Computed values

| Formula | Space group | Case | Functional | Remark | Result | observed |
|---|---|---|---|---|---|---|
| monoclinic ordered Cd0.4Hg0.2Mg0.4S0.8Se0.2 | C2, No. 5 | C2 order with 61% unlike pairs | PET-OMAD-S (machine-learned potential) | - | formation enthalpy -0.77 eV atom⁻¹ | - |
| monoclinic CeAgO(AsO4) | C2/c, No. 15 | - | HSE06 | - | computed E_g^dir 3.35 eV; computed band gap with SOC 3.12 eV; computed lowest direct bandgap including spin-orbit interaction 3.19 eV | - |
| orthorhombic ZrPtZn | Pnma, No. 62 | - | r2SCAN | - | Zr-4d N(E_F) per eV per Zr atom 0.97; Pt-5d N(E_F) per eV per Pt atom 0.18; Zn-3d N(E_F) per eV per Zn atom 0.012 | - |
| rhombohedral lithium zinc nitride | R3m, No. 160 | - | LDA | - | computed VBM–CBM gap 0.00 eV | LiZnN (F-43m): band gap = 1.91 eV (at an unstated temperature) |
| triclinic C7H7NO3 | P-1, No. 2 | - | r2SCAN+rVV10 | - | bulk modulus 18 GPa | - |
| triclinic CaNi2O4 | P-1, No. 2 | - | r2SCAN+U | - | bulk modulus divided by modulus of rigidity 1.68; compressional wave velocity 6.82 km/s; shear wave velocity 3.93 km/s; Debye-averaged speed of sound 4.36 km/s; Debye temperature (Θ_D) 578 K; minimum lattice contribution to the thermal conductivity 1.6 W m⁻¹ K⁻¹ | - |
| C10H10N2O8 | P-1 | - | r2SCAN+rVV10 | - | m_e* 5.90 m0 | - |
| Cs2In2Sb2As | P21/c | - | PBEsol | - | shear modulus 12 GPa; Young's modulus E 30 GPa | - |
| CdTe0.875S0.125/Cd0.5625Mg0.4375Se0.3125Te0.6875 heterostructure grown on CdTe(001) | - | - | HSE06 + spin-orbit coupling | - | CBO (Cd0.5625Mg0.4375Se0.3125Te0.6875 − CdTe0.875S0.125) 0.332 eV; VBO (CdTe0.875S0.125 − Cd0.5625Mg0.4375Se0.3125Te0.6875) 0.276 eV; computed energy gap of CdTe0.875S0.125 1.099 eV; computed energy gap of Cd0.5625Mg0.4375Se0.3125Te0.6875 1.708 eV | - |
| orthorhombic CeGdAl2O6 | Imm2, No. 44 | - | r2SCAN+U | - | average QTAIM atomic volume of Ce 15.8 Å^3; average QTAIM atomic volume of Gd 13.9 Å^3; average QTAIM atomic volume of Al 3.1 Å^3; average QTAIM atomic volume of O 11.6 Å^3 | - |
| orthorhombic Sr2MnHfSe5 | Cmc2_1, No. 36 | - | r2SCAN+rVV10 | - | one-dimensional rms displacement of Sr atoms at 0 K 0.047 Å; one-dimensional rms displacement of Mn atoms at 0 K 0.052 Å; one-dimensional rms displacement of Hf atoms at 0 K 0.036 Å; one-dimensional rms displacement of Se atoms at 0 K 0.044 Å | - |
| Y2HfO5 | Pnma | - | r2SCAN | - | 4d-projected electron count per Y site in the occupied bands 1.1; centroid of the occupied Y 4d PDOS (E_VBM = 0) -2.11 eV; 5d-projected electron count per Hf site in the occupied bands 1.8; centroid of the occupied Hf 5d PDOS (E_VBM = 0) -2.91 eV; 2p-projected electron count per O site in the occupied bands 4.9; centroid of the occupied O 2p PDOS (E_VBM = 0) -1.67 eV | - |
| Sc4Ni2InSi4 | C2/m | - | r2SCAN | - | average QTAIM atomic volume of Sc 11.2 Å^3; average QTAIM atomic volume of Ni 14.8 Å^3; average QTAIM atomic volume of In 24.9 Å^3; average QTAIM atomic volume of Si 20.5 Å^3 | - |
| L21 Ru2VGa | - | electron carriers | HSE06 + spin-orbit coupling | - | maximum power factor per unit relaxation time (PF/τ) at 300 K 6.7 ×10¹⁰ W/(m K² s); maximum power factor per unit relaxation time (PF/τ) at 600 K 18 ×10¹⁰ W/(m K² s); maximum power factor per unit relaxation time (PF/τ) at 900 K 33 ×10¹⁰ W/(m K² s) | - |
| monoclinic Ag2CdSnSe3S | Cm, No. 8 | fluorine atom occupying a sulfur lattice site, in the growth that favours it most | r2SCAN+rVV10 with HSE06 band edges | - | formation energy with the Fermi level at midgap 1.14 eV | - |
| tetragonal NiAg2Zn5 | I4/mmm, No. 139 | - | r2SCAN | metallic, and in good metals electrons carry most of the heat | bulk modulus divided by modulus of rigidity 3.49; compressional wave velocity 4.28 km/s; shear wave velocity 1.95 km/s; Debye-averaged speed of sound 2.20 km/s; Debye temperature (Θ_D) 271 K; minimum lattice contribution to the thermal conductivity 0.78 W m⁻¹ K⁻¹ | - |
| tetragonal CaZrV2O8 | I-4m2, No. 119 | nitrogen atom occupying an oxygen lattice site, site 8i at 0.2 0 0.66 | DD-RSH-CAM | further charges may be stable | (0/−1) defect level above the top of the valence band 2.91 eV; (0/−1) defect level below the bottom of the conduction band 2.44 eV | - |
| PrMg(110) (Pm-3m)/GaAs(110) (F-43m) stack | - | - | r2SCAN+rVV10 | - | closest atomic contact across the interface 2.79 Å; interface dipole potential step ΔV -0.96 eV | - |
| Si2SeS3 | Cm | (20-1) surface, ending in S over Se, from the bulk band edges | r2SCAN+rVV10 | - | surface electron affinity 3.40 eV | - |
| tetragonal potassium tetracyanothallate(III) | I4_1/a, No. 88 | - | HSE06 | - | computed VBM–CBM gap 7.14 eV | - |
| rhombohedral ordered Cd0.4Hg0.4Zn0.2S | R3m, No. 160 | +0.75% biaxial strain in the (0001) plane | PBEsol | - | atomic volume 24.0 Å³/atom | - |
| triclinic LiNd3CuTi(SO4)4(TeO3)4 | P1, No. 1 | - | r2SCAN+U | 4f moments left out; the magnetic order is undecided | maximum local moment m_max 0.71 μB; net magnetization 0.02 T; energy of the lowest non-ferromagnetic order relative to the ferromagnetic state 0.0 meV per magnetic atom | - |
| rhombohedral Pt3Se4 | R-3m, No. 166 | - | r2SCAN+rVV10 | - | C11 175 GPa; C12 68.3 GPa; C13 40.5 GPa; C33 61.6 GPa; C44 30.0 GPa; C14 14.8 GPa | - |
| orthorhombic Ta5V5Si6 | Amm2, No. 38 | - | r2SCAN | - | net magnetic moment μ 0.11 μB per atom | - |
| hexagonal WFeB | P-62m, No. 189 | - | r2SCAN | - | formation enthalpy -0.29 eV atom⁻¹ | - |
| triclinic KNi(SeO4)2 | P-1, No. 2 | - | r2SCAN+U shifted to the HSE06 gap | - | computed absorption edge offset above E_g 0.05 eV; E_onset (direct absorption, α = 10/μm) 2.71 eV; direct contribution to the absorption coefficient at 589 nm 0.00 per μm; maximum theoretical PV efficiency for a 0.5-micrometer-thick absorber (direct absorption only) 15.7 % | - |
| AgPbSeF | P4/nmm | - | r2SCAN shifted to the HSE06 gap | - | computed absorption edge offset above E_g 0.41 eV; E_onset (direct absorption, α = 10/μm) 2.40 eV; direct contribution to the absorption coefficient at 589 nm 0.00 per μm; maximum theoretical PV efficiency for a 0.5-micrometer-thick absorber (direct absorption only) 11.8 % | - |
| trigonal K4BC7SCl | P3m1, No. 156 | - | HSE06 | - | net magnetic moment μ 0.00 μB per atom | - |
| N | P-1 | +1.5% uniaxial strain along [010] | rev-vdW-DF2 | - | lattice parameter a 3.920 Å; b-axis length 4.006 Å; lattice constant c 5.219 Å; density 1.135 g/cc; average nearest-neighbor distance ⟨d_NN⟩ 1.111 Å; shortest center-to-vertex distance in the N coordination polyhedron 1.111 Å | unstrained N2 (solid): density = 1.026 g/cm³ (solid) |
| orthorhombic magnesium hydroxyphosphate | Pnma, No. 62 | - | r2SCAN + spin-orbit coupling | - | valence-band spin splitting Δ_v 0.00 meV; valence-band spin-splitting strength α_v 0.00 eV Å; spin splitting of the conduction band 0.00 meV; linear spin-splitting coefficient of the conduction band 0.00 eV Å | - |
| half-Heusler ZrPdPb | - | temperature: 300 | derived from AMSET without the carriers' screening of phonons (r2SCAN's bands fitted to HSE06's, with spin-orbit coupling), and from the phonons' Boltzmann equation (r2SCAN) | - | maximum p-type thermoelectric figure of merit at 900 K (κ_L scaled from 300 K) 1.24 | - |
| trigonal Y2ScN3(11-20) slab | P-3m1, No. 164 | 8.4 Å film | HSE06 | - | computed smallest valence-to-conduction band gap at the same k-point 1.039 eV | - |